{"formula": "LiCaAlF6 (LiCAF)", "xc": "r²SCAN+rVV10", "volume [A^3/atom]": 11.4, "measured": "volume 11.63 Å³/atom (diffraction)"}
{"formula": "ordered Si0.125Ge0.875", "sg": "P-4m2", "case": "-3% strain along the [110] axis, no transverse cell relaxation", "xc": "Tersoff (force field)", "lowest optical phonon frequency at Γ (imaginary shown as negative) [cm-1]": 100.2}
{"formula": "Ni1 Pd1 Zn2", "sg": "P4/mmm", "xc": "r2SCAN meta-GGA", "interband part of Im ε(ω) at a photon energy of 0.5 eV": 15, "interband part of Im ε(ω) at a photon energy of 0.75 eV": 14, "interband part of Im ε(ω) at a photon energy of 1 eV": 18, "interband part of Im ε(ω) at a photon energy of 1.25 eV": 20, "interband part of Im ε(ω) at a photon energy of 1.5 eV": 19, "interband part of Im ε(ω) at a photon energy of 2 eV": 14}
{"formula": "As1 Pd1 Sc1", "sg": "P63mc", "xc": "r2SCAN meta-GGA", "n(As 4p) per atom summed over filled states": 4.0, "mean energy of the filled arsenic 4p states measured from the Fermi level [eV]": -4.34}
{"formula": "F6 Ir1 Sr1", "sg": "R-3", "xc": "r2SCAN meta-GGA", "computed direct gap E_g^dir [eV]": 0.59}
{"formula": "Ti2FeCu", "sg": "Fm-3m", "xc": "r2SCAN meta-GGA", "intensity reflection coefficient at 450 nm [%]": 51, "intensity reflection coefficient at 550 nm [%]": 49, "intensity reflection coefficient at 633 nm [%]": 44, "intensity reflection coefficient at 650 nm [%]": 44}
{"formula": "Sr2SnF8", "sg": "C2/m", "xc": "HSE06 hybrid DFT", "E_form [eV per atom]": -3.43}
{"formula": "ordered BaIn2Sn1.5Ge0.5", "sg": "P-4m2", "xc": "r2SCAN meta-GGA", "plasma frequency ω_p [eV]": 5.03, "rms Fermi velocity ⟨v_F²⟩^(1/2) [×10⁵ m/s]": 9.40, "ρ_0 × λ [×10⁻¹⁶ Ω m²]": 21.0, "smallest intraband plasma frequency [eV]": 1.30, "highest plasma frequency ω_p in any direction [eV]": 6.09, "ρλ along the most favorable axis [×10⁻¹⁶ Ω m²]": 14.8}
{"formula": "amorphous Al75Si16Y9 oxynitride with 39% N", "xc": "r²SCAN+rVV10", "remark": "a learned potential made the glass", "specific mass [g/cm³]": 3.29}
{"formula": "Na4CoGa3O8", "sg": "R-3m", "xc": "r²SCAN+rVV10", "bulk modulus [GPa]": 145}
{"formula": "Al3O3N", "sg": "R-3m", "case": "Cr on Al's site, site 9d at 0.5 0 0.5", "xc": "r²SCAN with HSE06 band edges", "remark": "further charges may be stable", "number of unpaired electrons (q = +2)": 1, "number of unpaired electrons (q = +1)": 2, "number of unpaired electrons (q = 0)": 3, "number of unpaired electrons (q = -1)": 4}
{"formula": "Sn2CN4", "sg": "Aea2", "case": "+2.4% uniaxial strain along [001]", "xc": "DFT-LDA", "computed bandgap energy [eV]": 1.57}
{"formula": "Ag2MgSiS4", "sg": "Pc", "xc": "r²SCANh", "volume [A^3/atom]": 21.7}
{"formula": "Ce1 Os1 Si3", "sg": "I4mm", "xc": "r2SCAN meta-GGA", "cerium 5d density of states at the Fermi energy per eV per cerium atom": 0.19, "cerium 4f density of states at the Fermi energy per eV per cerium atom": 1.84, "osmium 5d density of states at the Fermi energy per eV per osmium atom": 0.32, "silicon 3p density of states at the Fermi energy per eV per silicon atom": 0.16}
{"formula": "Ca2 Sr1", "sg": "P4/nmm", "xc": "r2SCAN meta-GGA", "interband part of Im ε(ω) at a photon energy of 0.5 eV": 52, "interband part of Im ε(ω) at a photon energy of 0.75 eV": 28, "interband part of Im ε(ω) at a photon energy of 1 eV": 20, "interband part of Im ε(ω) at a photon energy of 1.25 eV": 12, "interband part of Im ε(ω) at a photon energy of 1.5 eV": 8.3, "interband part of Im ε(ω) at a photon energy of 2 eV": 4.5}
{"formula": "Ba2 Bi1 Sb1 Zn1", "sg": "Cmc21", "xc": "r²SCAN with spin–orbit coupling", "remark": "The undoped crystal's own electrons and holes change the coefficient by 10 μV/K or more up to 10¹⁸ per cm³ at 300 K, up to 10¹⁹ at 600 K and up to 10¹⁹ at 900 K, and the second set's often at heavier doping and lower temperature too. Those values, of which some even have their sign reversed, hang on the gap, and on giving electrons and holes the same relaxation time. r2SCAN usually makes a gap too narrow. HSE06 gives these bands a gap of 0.25 eV", "undoped thermopower S at room temperature with relaxation time inversely proportional to the DOS [μV K⁻¹]": -225, "undoped thermopower S at 600 K with relaxation time inversely proportional to the DOS [μV K⁻¹]": -121, "undoped thermopower S at 900 K with relaxation time inversely proportional to the DOS [μV K⁻¹]": -76}
{"formula": "ordered Ga2Ge0.25Si1.75O7", "sg": "P1", "xc": "r2SCAN meta-GGA", "computed bandgap energy [eV]": 4.41}
{"formula": "B2 MnPd", "sg": "Pm-3m", "case": "+2.4% biaxial strain in the (001) plane", "xc": "DFT (PBEsol)", "remark": "not the ground state", "lowest optical phonon frequency at Γ (imaginary shown as negative) [cm-1]": 195.5}
{"formula": "La2O2Te", "sg": "P63/mmc", "case": "at 600 K", "xc": "r2SCAN meta-GGA", "50% quantile of the κ_L-weighted phonon frequency distribution for a 100 nm grain size [cm-1]": 71, "90% quantile of the κ_L-weighted phonon frequency distribution for a 100 nm grain size [cm-1]": 121}
{"formula": "Na2PbO2", "sg": "Pbcn", "xc": "r2SCAN meta-GGA", "energy above hull (E_hull) [meV/atom]": 0.0, "cohesive energy [eV per atom]": 3.58, "volumetric mass density [g/cm³]": 5.49, "E_form (SOC) [eV per atom]": -1.416}
{"formula": "Ca1 Mo1 O3", "sg": "P21/c", "xc": "r²SCAN+U", "Ca RMS displacement per axis at 298 K [Å]": 0.082, "Mo RMS displacement per axis at 298 K [Å]": 0.053, "O RMS displacement per axis at 298 K [Å]": 0.080}
{"formula": "B4 Mg1 (101) surface", "sg": "Pnma", "case": "B termination above Mg", "xc": "r2SCAN meta-GGA", "surface relaxation Δz of the outer B atoms (relative to the slab center, outward positive) [Å]": -0.37}
{"formula": "Bi2 O5 Zr1", "sg": "Pnma", "xc": "evGW0", "computed bandgap energy [eV]": 2.68}
{"formula": "Ca2 Cr1 N3", "sg": "P-1", "case": "electrons", "xc": "HSE06 with spin–orbit coupling", "thermopower S with 1e+18 carriers/cm³ at 600 K [μV K⁻¹]": -694, "thermopower S with 1e+19 carriers/cm³ at 600 K [μV K⁻¹]": -496, "thermopower S with 1e+20 carriers/cm³ at 600 K [μV K⁻¹]": -302, "thermopower S with 1e+21 carriers/cm³ at 600 K [μV K⁻¹]": -133}